formula  space group  system  functional  result  measured
lithium tetrafluoroaluminate (LiAlF4)  I-4m2, No. 119  -  r2SCAN  net magnetic moment μ 0.00 Bohr magnetons per atom  -
Na3PbSb3Te7  R3, No. 146  -  r²SCAN+rVV10  net magnetic moment μ 0.00 Bohr magnetons per atom  -
calcium cyanate (CaC2O2N2)  R3c, No. 161  -  HSE06  computed smallest direct gap 5.43 eV; crystal density 2.63 g/cm^3; decomposition energy (negative if stable) 14 meV/atom  -
MnMo2O7  R-3, No. 148  -  PBE+U  crystal density 2.71 g/cm^3  -
langasite-type La3Ga5SnO14  -  -  r2SCAN  net magnetic moment μ 0.00 Bohr magnetons per atom  -
antifluorite sodium sulphide  -  -  PET-OMAD-S (machine-learned potential)  isotropic shear modulus μ (Hill approximation) 15.95 GPa; Hill Young's modulus EH 40.27 GPa; C11 50.78 GPa; C12 16.93 GPa; C44 15.34 GPa; highest Gamma-point phonon wavenumber of the calculated cell 237.0 1/cm  C11 = 81.4 GPa (antifluorite), C12 = 33.4 GPa (antifluorite), C44 = 21.3 GPa (antifluorite)
CaPb2TeO6  C2/c, No. 15  -  r2SCAN  ΔEf -1.72 eV per atom  -
actinium bromide (AcBr3)  P63/m, No. 176  -  r2SCAN  volume per atom 34.2 Å³ per atom  volume = 33.06 Å³/atom (diffraction)
YbZrO3  R-3, No. 148  -  HSE06  computed smallest direct gap 2.06 eV  -
BiB3O6  C2  -  r²SCAN+rVV10  K0 55 GPa  bulk modulus = 38 GPa (high-pressure powder XRD)
zinc selenide (ZnSe)  -  -1.6% [001] uniaxial strain  HSE06@PBE  computed energy band gap 2.35 eV  unstrained ZnSe (F-43m): band gap = 2.82 eV
Pt5SnSi  P4/mmm, No. 123  -  r2SCAN  ΔEf -0.57 eV per atom  -
BaBiBr  P4/nmm, No. 129  -  r2SCAN  crystal density 6.58 g/cm^3; decomposition energy (negative if stable) 11 meV/atom; cohesive energy 3.57 eV per atom; DOS at the Fermi level 0.09 per eV per atom  -
NdMnPdGe2  I-4m2, No. 119  -  r2SCAN  crystal density 7.92 g/cm^3; DOS at the Fermi level 0.315 per eV per atom  -
CaAlSiH  P3m1, No. 156  -  HSE06  computed energy band gap 0.86 eV  -
B2AsSb  P-4m2  +3.6% biaxial strain in the (001) plane  PET-MAD-S 1.6 (machine-learned potential)  volume per atom 16.6 Å³ per atom  -